trigonal BaLa4O15Ti4 (P3c1) / HSE06, of the electrons alone, at long wavelengths / optical birefringence 0.149 / index of refraction (n) 2.208
Rb2TlTaSe4 (I-42m) / PBEsol / lowest optical phonon frequency at Γ (imaginary shown as negative) 37.05 cm-1 / relative permittivity ε_r (electronic contribution, averaged over directions) 5.287 / static refractive index n(0) averaged over directions 2.299 / n_e − n_o 0.444
Sc2PtIn8 (P4/mmm) / r2SCAN / bandgap calculated with spin–orbit coupling (SOC) 0.00 eV
orthorhombic Al4CO4 (Cmc21) / r2SCAN / refractive index for light polarized along the a axis 1.779 / refractive index for light polarized along the b axis 1.755 / refractive index for polarisation parallel to the c-axis 1.785; vs experimental value: Al4CO4 (orthorhombic): refractive index = 1.985 (at 589 nm, least principal value)
C3H5N9 (P-1), at 1.5 GPa / rVV10 (remark: doubtful) / directionally averaged hole effective mass (harmonic mean) 4.886 m₀
NaBaAgGeSe4 (I-4) / SevenNet-0 (machine-learned potential) / E_form -0.9 eV per atom
tetragonal MoTa2 (P4/mmm) / r2SCAN / hyperbolic bandwidth 0.00 eV / absorptive part ε_2 of the interband dielectric function averaged from 800 to 2500 nm 38
nickel monosilicide–silicon(111) interface, with Li segregation / r2SCAN / energy per unit interface area 0.92 J/m²
CrSnGeO6 (P42nm) / r2SCAN+U / number of electrons in occupied 4s states per Ge atom 0.6 / normalized first moment of the occupied Ge 4s projected density of states about the VBM -8.23 eV / number of electrons in occupied 4p states per Ge atom 0.9 / normalized first moment of the occupied Ge 4p projected density of states about the VBM -5.17 eV / number of electrons in occupied 2p states per O atom 5.0 / normalized first moment of the occupied O 2p projected density of states about the VBM -3.20 eV
FeNi3(100) on a titanium carbide (100) substrate / r2SCAN+rVV10 / ideal work of separation 3.45 J/m² / shortest nearest-neighbour distance across the interface 1.99 Å / interfacial contact potential 0.305 eV
rock-salt ZnO (Fm-3m) / WC / theoretical bandgap energy 0.9 eV; vs experimental value: ZnO (P63mc): band gap = 3.2 eV (bulk)
orthorhombic ILiO3 (Pna21) / r2SCAN / average volume per atom 14 A^3/atom; vs experimental value: volume = 14.56 Å³/atom (diffraction)
tetragonal Ca2H4Pd (I4/mmm) / PBEsol (remark: without LO-TO splitting) / top zone-centre optical mode 1778 cm-1
C4H4Cl6Ga2N2 (P21/c) / r2SCAN+rVV10 shifted to the HSE06 gap / refractive index at 589 nm nearly parallel to a* 1.67 / n at 589 nm along the indicatrix axis 5° from the crystallographic c axis 1.76 / refractive index along the b axis at 589 nm 1.77
MgMn2Si4O12 (C2) / r2SCAN+U / hole mass 5° off the bc-plane normal 2.8 m₀ / hole eff. mass (b direction) 3.9 m₀ / m_h at 5° to [001] 12 m₀
hexagonal Ba3InO9Ru2(0001) surface (P63/mmc), terminated by half a plane of In, with 3 O beneath, from the bulk band edges / HSE06 / CBM depth below vacuum 4.0 eV